Simulation summary

Formula & Space group & Case & Functional & Remark & Result & observed \\
\hline
Cd$_{2}$Rh & P4/mmm & - & linear response in PBEsol & - & λ$_{e}$-ph 0.15 & - \\
BiPbTe & P$\bar{3}$m1 & - & r2SCAN+rVV10 & - & formation energy -0.2 eV per atom & - \\
AlMn$_{3}$N & Pm$\bar{3}$m & - & DFT-r2SCAN & - & maximum atomic magnetic moment μ$_{max}$ 2.90 Bohr magnetons; saturation magnetic polarisation J$_{s}$ 0.00 T; abs(P(E$_{F}$)) 0.0 %; FM stabilisation energy against the most favourable competing order -69 meV per magnetic atom & - \\
Nb3Sb & Pm-3n & -1.2% uniaxial strain along [001] & DFT-r2SCAN & - & energy relative to the unstrained structure 2.353 meV per atom; uniaxial stress (tension positive) -3.382 GPa & - \\
zinc-blende boron monophosphide & - & P = 12 GPa & GFN1-xTB (tight binding) & - & reciprocal of the direction-averaged inverse hole effective mass 0.243 m_e & - \\
Ca6N3H2I & P-3m1 & - & r2SCAN+rVV10 & - & total magnetic moment per atom 0.0 Bohr magnetons per atom & - \\
MgBe2H6 & C222 & - & DFT-HSE06 & - & theoretical band-gap energy 4.7 eV & - \\
BaCd2P2 & P-3m1 & - & DD-r2SCANH with spin-orbit coupling & - & lowest direct band-to-band transition energy minus band gap in DD-r2SCANH 0.06 eV & - \\
HfCuTlTe$_{3}$ & Cmcm & - & r2SCAN+rVV10 & - & elastic shear modulus 21 GPa; Young's modulus 53 GPa & - \\
AlScCO & P6$_{3}$mc & - & DFT-r2SCAN & - & r2SCAN electronic dielectric constant 7.02 & - \\
Mg2Ni6BH & P63mc & - & DFT-r2SCAN & - & density 6.60 g/cm³; decomposition energy (negative if stable) 48 meV per atom; cohesive energy 4.19 eV per atom; DOS at E$_{F}$ 0.08 per eV per atom & - \\
Au$_{7}$Rb$_{3}$ & Cmmm & - & r2SCAN, from the optical spectrum & - & Drude plasma frequency 3.40 eV & - \\
ZnCoSe$_{2}$O$_{6}$ & P2$_{1}$/c & - & r2SCAN+U & the magnetic order is undecided & total magnetic moment per atom 0.3 Bohr magnetons per atom & - \\
KNaZn2P2 & P-3m1 & - & DFT-HSE06 & - & theoretical E$_{g}$^dir 1.73 eV; density 3.15 g/cm³; decomposition energy (negative if stable) -1 meV per atom & - \\
Heusler TiRu2Al & Fm-3m & - & DFT-PBEsol & without LO-TO splitting & top zone-centre optical mode 333 cm-1 & - \\
ordered CsRb$_{0.5}$Na$_{1.5}$As & R$\bar{3}$m & temperature: 300 & PET-OMAD, anharmonic (SCPH), at 300 K (on a structure that the potential relaxed and DFT didn't) & - & equilibrium volume at 300 K (SCPH, MLIP) 39.95 Å³ per atom & - \\
disodium trisilicate & Cmc2$_{1}$ & - & DFT-r2SCAN & - & total magnetic moment per atom 0.0 Bohr magnetons per atom & - \\
MnAg$_{2}$SiO$_{4}$ & Pmn2$_{1}$ & - & PBE+U & - & total magnetic moment per atom 0.6 Bohr magnetons per atom & - \\
rock-salt strontium monoxide & - & - & DFT (LDA) & - & volume 16 Å³ per atom & volume = 14.99 Å³/atom (diffraction) \\
Cr$_{2}$LaSrO$_{6}$ & P1 & - & r2SCAN+U & - & volume 11 Å³ per atom & - \\
BiAgRb$_{2}$Br$_{6}$ & I4/m & - & r2SCAN+rVV10 & without LO-TO splitting & top zone-centre optical mode 173 cm-1 & - \\
Sc4As3P & Pm-3m & - & DFT-PBEsol & - & Voigt–Reuss–Hill shear modulus 59.34 GPa; Hill-averaged Young's modulus 147.5 GPa; highest zone-center phonon frequency of the computed cell 274.9 cm-1; ScAs–ScP mixing energy (Fm$\bar{3}$m endmembers as reference) 8.912 meV per atom; ν (Hill average) 0.243; v$_{L}$ (polycrystal) 6.122 km/s & - \\
Hg$_{3}$AsSe$_{4}$Br & P6$_{3}$mc & - & r2SCAN+rVV10, averaged at 300 K & - & average hole effective mass 1.65 m_e & - \\
delafossite silver indium oxide & R$\bar{3}$m & biaxial ε$_{∥}$ = +1.2%, (0001) plane & DFT-PBEsol & - & energy relative to the unstrained structure 2.302 meV per atom; mean biaxial stress (tension positive) 2.226 GPa & - \\